Calculated properties

1. Co3MnO4 (I4/mmm): r2SCAN+U formation energy -1.4 eV/atom
2. 3C-SiC, biaxially strained by -3% in the (111) plane: PBE0@PBE calculated smallest direct gap 6.197 eV; vs experiment: unstrained SiC (cubic, F-43m): smallest direct gap = 6.0 eV (300 K)
3. Zr3Si3N8 (P-6): PBEsol shear modulus (Hill average) 30.04 GPa, Young's modulus (Hill average) 83.43 GPa, elastic constant C11 159.6 GPa, elastic constant C12 121.1 GPa, elastic constant C13 69.29 GPa
4. Al4Co (I4/m), -0.8% [001] uniaxial strain: LDA density of states within about 0.2 eV of the Fermi level 0.482 states/eV per atom
5. MgNaPS4 (I-4): r²SCAN net magnetic moment 0.0 μB/atom
6. ordered Hf0.25Ti0.75C (P4/mmm): r²SCAN bulk modulus 252 GPa
7. Cs2KBiF6 (I4/m): r²SCAN volume 22 Å³/atom; vs experiment: Cs2KBiF6 (Fm-3m): volume = 21.83 Å³/atom (diffraction)
8. ScBaRbBr6 (P21): r2SCAN+rVV10 change of the mean refractive index with pressure 63.22 10⁻³ per GPa, largest acousto-optic figure of merit for longitudinal sound 120.5 10⁻¹⁵ s³/kg, largest Brillouin figure n⁷p²/ρv 724.2 10⁻⁹ m² s/kg
9. GaHfOs2 (Fm-3m): time-dependent LDA main peak of electron energy loss by TDDFT 23.6 eV
10. MoTiC2 (R3m): r²SCAN net magnetic moment 0.0 μB/atom
11. PtMg2Si (P63/mmc): PBEsol with the coupling to phonons Sommerfeld coefficient γ 2.71 mJ/(mol K²)
12. ordered Sn0.5Ge0.5Se2 (P2/m), neutral Ge-on-Sn antisite defect, +1.5% equibiaxial strain in (100) ∥ {0001}_hex, supercell size: 24 atoms, pure elemental reservoirs: rev-vdW-DF2 (remark: doubtful: it includes the strain energy of another functional's geometry) formation energy 0.4 eV
13. ZnYCsSe3 (Cmcm): r2SCAN+rVV10 formation energy -1.7 eV/atom
14. FeSe (P4/nmm): r²SCAN volume 22 Å³/atom; vs experiment: volume = 19.65 Å³/atom (293 K, diffraction)
15. Gd4B3C4 (P2/m): r²SCAN density 7.42 g/cm³, cohesive energy 6.44 eV/atom, states at Fermi level 0.18 per eV per atom
16. ZnLu2BaO5 (P4/mbm): r²SCAN net magnetic moment 0.0 μB/atom